DFT results

We ran revPBE on fluorite-type PrH2 and found that its heat of formation is -0.54 eV per atom. In the lab, PrH2 (Fm-3m) shows a formation enthalpy of -0.7184 eV/atom.

When Rb2PtCd (No. 63) is calculated with r²SCAN, the heat of formation is -0.11 eV per atom.

We ran r2SCAN+rVV10 on MgZn3O4 (No. 160) and found that its heat of formation is -1.97 eV per atom.

When MnAuAg (No. 107) is calculated with PBEsol, the heat of formation is 0.05 eV per atom.

We ran HSE06 on SrMnCuP2 (No. 119) (remark: not the ground state; doubtful) and found that its heat of formation is -0.74 eV per atom.

We ran PBEsol+D3 on GeSSe (No. 46) and found that its heat of formation is -0.26 eV per atom.

We ran r2SCAN+U on InV2O4 (No. 141) and found that its heat of formation is -2.21 eV per atom.

When AuGa7 (No. 225) is calculated with HSE06, the heat of formation is 0.02 eV per atom.

We ran PBEsol on LuFe2O4 (No. 166) and found that its heat of formation is -2.01 eV per atom.

When triclinic CuWO4 is calculated with r²SCAN, the heat of formation is -1.80 eV per atom. Experimentally, it has a formation enthalpy of -1105 kJ/mol (298 K).

We ran MS-PBEl on SrCuF6 (R-3m) (remark: doubtful: it includes the strain energy of another functional's geometry) and found that its heat of formation is -2.08 eV per atom.

When K2BaCd2O4 (No. 12) is calculated with MACE-MPA-0+D3(BJ) (machine-learned potential), the heat of formation is -1.62 eV per atom.

We ran HSE06+D3 on CaWO4 (No. 88) and found that its heat of formation is -2.68 eV per atom. As measured, it has a formation enthalpy of -387 kcal/mol, or -2.8 eV/atom (298 K).

We ran r2SCAN+rVV10 on C12H13F3N2O5 (No. 1) and found that its heat of formation is -0.56 eV per atom.

We ran WC on LiAg2SbSe4 (No. 111) and found that its heat of formation is -0.15 eV per atom.

We ran r²SCAN on Th4PS3 (No. 221) and found that its heat of formation is -1.98 eV per atom.

We ran HSE06 on Al3NP2 (C222) and found that its heat of formation is -0.77 eV per atom.

When CdSiO3 (No. 14) is calculated with r2SCAN+rVV10, the heat of formation is -2.40 eV per atom. When it is measured, the formation enthalpy is -1189 kJ/mol, or -2.465 eV/atom (monoclinic, 298 K).

We ran r²SCAN on CaBi2F8 (No. 139) and found that its heat of formation is -2.99 eV per atom.

When EuRuO4 (No. 60) is calculated with r²SCAN, the heat of formation is -2.01 eV per atom.

We ran r²SCAN on YZnAsS (No. 166) and found that its heat of formation is -1.33 eV per atom.

We ran MACE-MPA-0 (machine-learned potential) on V2PdGa (P4/mmm) and found that its heat of formation is -0.28 eV per atom.

We ran r²SCAN on MgGa6Sn (No. 38) and found that its heat of formation is 0.09 eV per atom.

When Ca2MgBeSb2H2 (No. 156) ((3+3) SL) is calculated with BLYP (remark: doubtful: it includes the strain energy of another functional's geometry), the heat of formation is -0.57 eV per atom.